r²SCAN run on Zr6CoGa2 (P-62m) finished: G = 56.2 GPa, Young's modulus = 145 GPa, Poisson's ratio (μ) = 0.29, crystallographic density D_x = 6.94 g/cm3, bulk modulus B = 114 GPa, universal anisotropy index (5G_V/G_R + K_V/K_R − 6) = 0.00
r²SCAN run on rhombohedral SrRhCu₂Ga₄ (R3̄m, #166) finished: G = 39.0 GPa, Young's modulus = 101 GPa, Poisson's ratio (μ) = 0.29, crystallographic density D_x = 6.97 g/cm3, bulk modulus B = 80.5 GPa, universal anisotropy index (5G_V/G_R + K_V/K_R − 6) = 2.2
r²SCAN run on Sr2MgSnS5 (Cmc21) finished: G = 23.4 GPa, Young's modulus = 59.6 GPa, Poisson's ratio (μ) = 0.27, crystallographic density D_x = 3.67 g/cm3, bulk modulus B = 41.7 GPa, universal anisotropy index (5G_V/G_R + K_V/K_R − 6) = 0.82
r²SCAN run on tetragonal CsAl(CN₂)₂ (P4₁22, #91) finished: G = 8 GPa, Young's modulus = 21 GPa
r²SCAN run on orthorhombic ZnCrSnSe₄ (Imma, #74) finished: G = 25.6 GPa, Young's modulus = 67.9 GPa, Poisson's ratio (μ) = 0.32, crystallographic density D_x = 5.61 g/cm3, bulk modulus B = 64.4 GPa, universal anisotropy index (5G_V/G_R + K_V/K_R − 6) = 0.72
r²SCAN run on hexagonal MgAu₂Al (P6₃/mmc, #194) finished: G = 49.0 GPa, Young's modulus = 128 GPa, Poisson's ratio (μ) = 0.31, crystallographic density D_x = 10.4 g/cm3, bulk modulus B = 112 GPa, universal anisotropy index (5G_V/G_R + K_V/K_R − 6) = 0.08
r2SCAN+rVV10 run on AsTe (Fm-3m) finished: G = 22.9 GPa, Young's modulus = 61.9 GPa, Poisson's ratio (μ) = 0.35, crystallographic density D_x = 6.63 g/cm3, bulk modulus B = 70.7 GPa, universal anisotropy index (5G_V/G_R + K_V/K_R − 6) = 3.9
r²SCAN run on tetragonal Fe₉ZnGe₂ (I4/mmm, #139) finished: G = 45 GPa
r²SCAN run on monoclinic CaLaMgTaO₆ (P2₁, #4) finished: G = 83 GPa, Young's modulus = 211 GPa
r²SCAN run on orthorhombic Cu₂GaS₃ (Imm2, #44) finished: G = 32.1 GPa, Young's modulus = 85.6 GPa, Poisson's ratio (μ) = 0.33, crystallographic density D_x = 4.46 g/cm3, bulk modulus B = 85.8 GPa, universal anisotropy index (5G_V/G_R + K_V/K_R − 6) = 1.0
r²SCAN run on orthorhombic rhodium diantimonide (RhSb₂) (Pnnm, #58) finished: G = 62.5 GPa, Young's modulus = 158 GPa, Poisson's ratio (μ) = 0.27, crystallographic density D_x = 8.62 g/cm3, bulk modulus B = 109 GPa, universal anisotropy index (5G_V/G_R + K_V/K_R − 6) = 1.3 [measured: RhSb2 (P21/c): density 8.85 g/cm³]
r²SCAN run on La2ZnGa (Fm-3m) finished: G = 26.1 GPa, Young's modulus = 67.1 GPa, Poisson's ratio (μ) = 0.28, crystallographic density D_x = 6.42 g/cm3, bulk modulus B = 51.7 GPa, universal anisotropy index (5G_V/G_R + K_V/K_R − 6) = 0.55
r²SCAN run on wurtzite boron phosphide (P6₃mc, #186) finished: G = 174 GPa, Young's modulus = 389 GPa [measured: BP (F-43m): shear modulus 136 GPa, Young's modulus 362 GPa (polycrystal, nanoindentation)]
r²SCAN run on Pt8Sb (I4/mmm) finished: G = 47 GPa, Young's modulus = 133 GPa
r2SCAN+rVV10 run on Mg4Rh2CuAgSb4 (Pc) finished: G = 35 GPa, Young's modulus = 93 GPa
r²SCAN run on orthorhombic Ca₃RhN₃ (Cmcm, #63) finished: G = 53.2 GPa, Young's modulus = 135 GPa, Poisson's ratio (μ) = 0.27, crystallographic density D_x = 4.05 g/cm3, bulk modulus B = 95.0 GPa, universal anisotropy index (5G_V/G_R + K_V/K_R − 6) = 0.38
r²SCAN run on hexagonal YbCuBi (P6₃mc, #186) finished: G = 33.3 GPa, Young's modulus = 83.9 GPa, Poisson's ratio (μ) = 0.26, crystallographic density D_x = 10.7 g/cm3, bulk modulus B = 56.3 GPa, universal anisotropy index (5G_V/G_R + K_V/K_R − 6) = 0.57
r²SCAN run on Ag2ZnSnS4 (I-42m) finished: G = 18 GPa, Young's modulus = 49 GPa
r²SCAN run on hexagonal Zr₆RhBi₂ (P6̄2m, #189) finished: G = 61.1 GPa, Young's modulus = 156 GPa, Poisson's ratio (μ) = 0.27, crystallographic density D_x = 8.73 g/cm3, bulk modulus B = 115 GPa, universal anisotropy index (5G_V/G_R + K_V/K_R − 6) = 0.11
r²SCAN run on K4BaV6O18 (R3c) finished: G = 15.2 GPa, Young's modulus = 38.7 GPa, Poisson's ratio (μ) = 0.27, crystallographic density D_x = 2.95 g/cm3, bulk modulus B = 28.0 GPa, universal anisotropy index (5G_V/G_R + K_V/K_R − 6) = 0.15
r²SCAN run on cubic Sr₂₄Hf₃SiO₃₂ (Pm3̄m, #221) finished: G = 60 GPa, Young's modulus = 148 GPa
r²SCAN run on Cr2HfS4 (C2/m) finished: G = 37.9 GPa, Young's modulus = 97.2 GPa, Poisson's ratio (μ) = 0.28, crystallographic density D_x = 5.29 g/cm3, bulk modulus B = 73.5 GPa, universal anisotropy index (5G_V/G_R + K_V/K_R − 6) = 1.2
r²SCAN run on trigonal Mn₃Se₂S₄ (P3m1, #156) finished: G = 17 GPa, Young's modulus = 42 GPa
r²SCAN run on orthorhombic SrMgCu₁₀ (Pmmm, #47) finished: G = 43.3 GPa, Young's modulus = 114 GPa, Poisson's ratio (μ) = 0.32, crystallographic density D_x = 7.09 g/cm3, bulk modulus B = 104 GPa, universal anisotropy index (5G_V/G_R + K_V/K_R − 6) = 0.11